crystal & space group & system & experimental value & method & remark & result \\
\hline
zinc metavanadate & C2/c, #15 & - & ZnV2O6 (C2/m): smallest direct gap 2.6 eV (powder, diffuse reflectance) & r2SCAN & - & calculated E_g^dir 2.50 eV \\
Ge4Se3S & Pmn21, #31 & - & - & r2SCAN & - & volume per atom 23.1 Å³/atom \\
Ru2InP & Pmmn & - & - & r2SCAN & - & total magnetic moment per atom 0.00 μB/atom \\
RbK2Ag3As2 & R-3m & - & - & phonons at Γ and the response to a field (r²SCAN+rVV10) & - & static relative permittivity supplied to AMSET 11.0; effective polar optical phonon energy 15 meV \\
LaCa2NaSe4 & P2/m, #10 & - & - & r²SCAN+rVV10 & - & EFG tensor eigenvalue V_zz for Na 0.041 ×10²¹ V/m²; asymmetry parameter η of the Na EFG tensor 0.78; magnitude of the Na quadrupole coupling constant 0.102 MHz; max. NQR freq. (Na) 0.056 MHz; EFG tensor eigenvalue V_zz for La -5.65 ×10²¹ V/m²; asymmetry parameter η of the La EFG tensor 0.05 \\
In2CdGeAs4 & I-42m, #121 & small hole polaron & - & r²SCAN+rVV10 & no self-trapped carrier was found & polaron stabilization energy 0.00 eV \\
CuC2NH2Br & P-1, #2 & - & - & r²SCAN+rVV10 & - & average Bader volume of Cu 13.6 Å^3; average Bader volume of C 9.5 Å^3; average Bader volume of N 13.2 Å^3; average Bader volume of H 6.3 Å^3; average Bader volume of Br 34.1 Å^3 \\
Ti5NiN & C2/m & - & - & r2SCAN & - & volume per atom 14.2 Å³/atom \\
CuInP2Se6 bilayer & - & - & - & r²SCAN+rVV10 & - & interfacial normal stiffness 54.2 GPa/nm; in-plane interlayer spring constant per unit area (k_∥) 16.1 GPa/nm; gap between the layers' outermost nuclei 3.248 angstrom \\
AlB & R-3m, #166 & - & - & r2SCAN & - & crystal density 2.975 g/cm3; average nearest-neighbor distance 2.049 angstrom; lattice constant a 2.991 angstrom; unit-cell parameter c 16.34 angstrom; ⟨d⟩ from the Al site to its 6 NNs 2.390 angstrom \\
Bi2CdMgLi2 & P-4m2, #115 & - & - & r²SCAN+rVV10 & - & formation energy relative to the convex hull 5 meV atom⁻¹; crystal binding energy relative to isolated atoms 2.33 eV atom⁻¹; crystal density 6.05 g/cm3; energy of formation including the spin-orbit interaction -0.397 eV atom⁻¹ \\
Cs8Br3Cl4F & C2/m & - & - & r²SCAN+rVV10 & - & first-neighbor distance r(Cs–F) 3.21 angstrom; first-neighbor distance r(Cs–Cl) 3.41 angstrom; first-neighbor distance r(Cs–Br) 3.53 angstrom \\
Pu3PaK4S8 & R-3m, #166 & - & - & r²SCAN+rVV10 & - & Bader partial charge averaged over K sites 0.80 e; Bader partial charge averaged over Pa sites 2.20 e; Bader partial charge averaged over Pu sites 1.73 e; Bader partial charge averaged over S sites -1.32 e \\
EuK2O3 & C2/c, #15 & - & - & r2SCAN & - & 3p-projected electron count per K site in the occupied bands 6.0; occupied K 3p band center relative to the valence band maximum -12.48 eV; 5d-projected electron count per Eu site in the occupied bands 1.3; occupied Eu 5d band center relative to the valence band maximum -2.08 eV; 4f-projected electron count per Eu site in the occupied bands 6.1; occupied Eu 4f band center relative to the valence band maximum -1.26 eV \\
crystalline W3TiN4/ZrO2 interface & - & - & - & r2SCAN & a learned potential made the glass & electrode work function (WF) after interface cleavage 3.625 eV; unrelaxed W_sep 2.678 J/m2 \\
SnAuLa3S7 & P63, #173 & n-type carriers & - & r²SCAN + SOC & - & Seebeck coefficient α for a doping density of 1e+18/cm³ at 600 K -703 μV/K; Seebeck coefficient α for a doping density of 1e+19/cm³ at 600 K -505 μV/K; Seebeck coefficient α for a doping density of 1e+20/cm³ at 600 K -307 μV/K; Seebeck coefficient α for a doping density of 1e+21/cm³ at 600 K -112 μV/K \\
CdF2·2H2O & I-4m2 & - & - & r²SCAN+D4 & - & ΔE_f -1.52 eV atom⁻¹ \\
TaNiSe5 & Cmcm & - & - & r²SCAN+rVV10 & - & density of states at the Fermi energy including spin-orbit interaction 0.22 per eV per atom \\
rocksalt potassium hydride & - & calcium substitutional on potassium & - & HSE06 & - & (+/0) defect level above the top of the valence band 4.36 eV; (+/0) defect level below the bottom of the conduction band 0.14 eV \\
TiAl4O8 & C2/m, #12 & - & - & r2SCAN & - & first-neighbor distance r(Al–O) 1.75 angstrom; first-neighbor distance r(Ti–O) 1.93 angstrom \\
Mn6BGe2 & P-62m, #189 & +0.5% uniaxial strain along [11-20] & - & SevenNet-l3i5 (machine-learned potential) & doubtful: it relaxed to a cell whose proportions differ from the given one's by over 8% & strain energy per atom 0.091 meV atom⁻¹; uniaxial tensile stress (negative in compression) 0.539 GPa \\
Zn4PdY & Cmcm, #63 & - & - & r2SCAN & - & 4d-projected electron count per Y site in the occupied bands 2.7; centroid of the occupied Y 4d PDOS (E_F = 0) -2.06 eV; 4d-projected electron count per Pd site in the occupied bands 9.5; centroid of the occupied Pd 4d PDOS (E_F = 0) -3.44 eV; 3d-projected electron count per Zn site in the occupied bands 10; centroid of the occupied Zn 3d PDOS (E_F = 0) -7.36 eV \\
BeY2O4 & Pnma, #62 & - & - & r2SCAN & - & high-frequency dielectric constant ε_∞ 3.52; ionic contribution to the dielectric constant 9.51; optical index n 1.88; optical birefringence 0.032; reflectivity below the band gap 0.093; α_el 9.90 Å³ per formula unit \\
Mo5Nb2 & C2/m, #12 & +3% biaxial strain in the (001) plane & - & r2SCAN & - & largest Mo–ligand distance in the first coordination shell 2.868 angstrom; (001) out-of-plane strain -2.227 % \\